Compound	Symmetry	System	Method	Remark	Result	experimental value
YNi2SiP	I4mm	-	PBEsol	-	density of electronic states g(E) within roughly 0.2 eV on either side of the Fermi level 0.426 states/eV per atom; Hill shear modulus 89.97 GPa; Hill Young's modulus EH 227.0 GPa; elastic constant C11 273.4 GPa; elastic constant C12 75.80 GPa; elastic constant C13 115.6 GPa	-
VAu	P4/nmm	-	r2SCAN	-	density of electronic states g(E) within roughly 0.2 eV on either side of the Fermi level 0.597 states/eV per atom; average Fermi velocity 3.930 10⁵ m/s; spin polarization near EF 28.04 %; largest on-site spin moment 0.834 μB	-
RhPt5Pd4(110) slab	P4/mmm	5.8 Å thick film	r2SCAN+SOC	-	density of electronic states g(E) within roughly 0.2 eV on either side of the Fermi level 1.538 states/eV per atom	-
MnS2 (manganese disulfide)	P6_3mc	-	LDA	-	density of electronic states g(E) within roughly 0.2 eV on either side of the Fermi level 0.690 states/eV per atom; spin polarization near EF -17.80 %; largest on-site spin moment 2.178 μB; MAE per atom (> 0 for easy axis) -0.092 meV atom⁻¹; magneto-crystalline anisotropy energy (MAE) per volume (positive values favour an easy axis) -0.961 MJ/m³; orbital magnetic moment of the most magnetic element -0.002 μB	MnS2 (Pa-3): ordered moment 5 μB (for Mn, 4.2 K)
CrPd2Au6(100) slab	C2/m	11.5 Å thick film	LDA	not the ground state	density of electronic states g(E) within roughly 0.2 eV on either side of the Fermi level 0.511 states/eV per atom; spin polarization near EF 35.43 %; largest on-site spin moment 3.646 μB	-
NbMoS4	Amm2	-	rVV10	-	density of electronic states g(E) within roughly 0.2 eV on either side of the Fermi level 0.547 states/eV per atom	-
Ag2SrO2	P-3m1	-	BLYP	-	density of electronic states g(E) within roughly 0.2 eV on either side of the Fermi level 0.496 states/eV per atom; Hill shear modulus 27.48 GPa; Hill Young's modulus EH 73.31 GPa; elastic constant C11 115.8 GPa; elastic constant C12 47.88 GPa; elastic constant C13 61.80 GPa	-
InNbS3	P2_1/m	(100) in-plane biaxial strain of -0.5%	rev-vdW-DF2	-	density of electronic states g(E) within roughly 0.2 eV on either side of the Fermi level 0.201 states/eV per atom; total energy per atom referenced to zero strain 0.477 meV atom⁻¹; average in-plane stress (tensile positive) -0.632 GPa	-
Co2NiAl3	C2/m	-4.5% (001) biaxial strain, out-of-plane dimension fixed	HSE06	-	density of electronic states g(E) within roughly 0.2 eV on either side of the Fermi level 0.197 states/eV per atom; total energy per atom referenced to zero strain 68.23 meV atom⁻¹; average in-plane stress (tensile positive) -23.27 GPa	-
Fe3N (triiron nitride)	P-6m2	-	HLE17	-	density of electronic states g(E) within roughly 0.2 eV on either side of the Fermi level 0.992 states/eV per atom; average Fermi velocity 1.846 10⁵ m/s; spin polarization near EF -77.33 %; largest on-site spin moment 2.789 μB	Fe3N (P6322): ordered moment 2 μB (powder, for Fe, SQUID magnetometry)
Cd3Y4Fe2	P2/m	with the lattice vectors of Mg3Y4Fe2	HSE06	-	density of electronic states g(E) within roughly 0.2 eV on either side of the Fermi level 0.623 states/eV per atom; spin polarization near EF -13.56 %; largest on-site spin moment 3.050 μB	-
Au2CuSn	Fm-3m	P = 2 GPa	PBEsol	-	density of electronic states g(E) within roughly 0.2 eV on either side of the Fermi level 0.264 states/eV per atom; average Fermi velocity 9.414 10⁵ m/s	-
SrMgZrPt2	I-4m2	with the lattice vectors of SrMgTiPt2	HSE12s	-	density of electronic states g(E) within roughly 0.2 eV on either side of the Fermi level 0.647 states/eV per atom	-
YScGe2	Pmc2_1	-	HSE12	-	density of electronic states g(E) within roughly 0.2 eV on either side of the Fermi level 0.330 states/eV per atom	-
Al	Fm-3m	-	HSE06	-	density of electronic states g(E) within roughly 0.2 eV on either side of the Fermi level 0.296 states/eV per atom; average Fermi velocity 18.07 10⁵ m/s; energy relative to the Pm-3n phase -92.00 meV atom⁻¹; Poisson's ratio (Voigt–Reuss–Hill average) 0.371; aggregate compressional wave velocity VP 6.405 km s⁻¹; isotropic aggregate VS 2.902 km s⁻¹	Poisson's ratio 0.33 (>99.5% pure), longitudinal speed of sound 6400 m/s (298 K), transverse speed of sound 3.04 km/s (approximate)
Al3B2N3As2	R3m	-	HSE06	-	density of electronic states g(E) within roughly 0.2 eV on either side of the Fermi level 0.102 states/eV per atom	-